Formula; Symmetry; System; Functional; Remark; Result; observed
La4Cu3Al; Pmm2; -; r2SCAN; -; states at the Fermi level 0.93 per eV per atom; -
ZrIrPdIn; F-43m, #216; -; r2SCAN; -; states at Fermi level with spin-orbit coupling 0.57 per eV per atom; -
HfTiPdAg; P4mm, #99; -; r2SCAN; -; "field gradient Vzz (Ag) -6.42 ×10²¹ V/m²; field gradient's asymmetry (Ag) 0.00"; -
TaCoNi; Imma, #74; -; SevenNet-l3i5 (machine-learned potential); -; energy of formation -0.27 eV per atom; -
Y3AuAl3Si2; P-62m; -; PBEsol; without LO-TO splitting; top optical phonon 306 cm⁻¹; -
SrNiCmO4; I4mm, #107; -; HSE06; -; "sizes of the largest moments within atomic spheres (Cm) 6.41 μB; sizes of the largest moments within atomic spheres (Ni) 1.16 μB"; -
FeCoGaGe; F-43m; -; r2SCAN; -; "plasma frequency 3.85 eV; rms Fermi velocity 4.96 ×10⁵ m/s; resistivity times mean free path 17.9 ×10⁻¹⁶ Ω m²"; -
Na2HgO2; I4/mmm, #139; uniaxial strain ∥ [100]: -1.5%, transverse dimensions constant; B3LYP; -; calculated smallest direct gap 3.384 eV; -
4H-SiC; -; Sc_C, 2b position, fractional coordinates 1/3, 2/3, 0.44; DD-RSH-CAM; further charges may be stable; "transition level above valence band (0/-1) 3.05 eV; transition level below conduction band (0/-1) 0.30 eV"; SiC (6H, P63mc): defect level above the valence band 0.55 eV (for Sc, acceptor, thermal ionisation energy, one of two values, Hall or admittance spectroscopy), defect level above the valence band 0.24 eV (for Sc, acceptor, thermal ionisation)
Ru3RhSi4; Im-3m, #229; (211) surface; r2SCAN; -; surface energy 1.26 J/m²; -
diamond cubic Sn; -; pressure: 0.5 GPa; GFN1-xTB (tight binding); -; volume 34.1 Å³ per atom; Sn (Fd-3m) at ambient pressure: volume 34.19 Å³/atom (diffraction)
rock-salt RaO; -; -; r2SCAN; -; net moment 0.00 μB per atom; -
GeVF5; C2/c, #15; -; r2SCAN+U; -; site moments (V) 1.52 μB; -
ordered Ba1.5Ca0.5SnBi; Fmmm, #69; -; HSE06; -; calculated band gap 0.00 eV; -
TbAgSe2; I41md, #109; p-type transport; HSE06; -; "Seebeck coefficient at 300 K (doping 1e+18 per cm³) 552 μV/K; Seebeck coefficient at 300 K (doping 1e+19 per cm³) 355 μV/K; Seebeck coefficient at 300 K (doping 1e+20 per cm³) 168 μV/K; Seebeck coefficient at 300 K (doping 1e+21 per cm³) 31 μV/K"; -
Zr4AgAuC2; Amm2, #38; -; r2SCAN; -; bulk modulus 153 GPa; -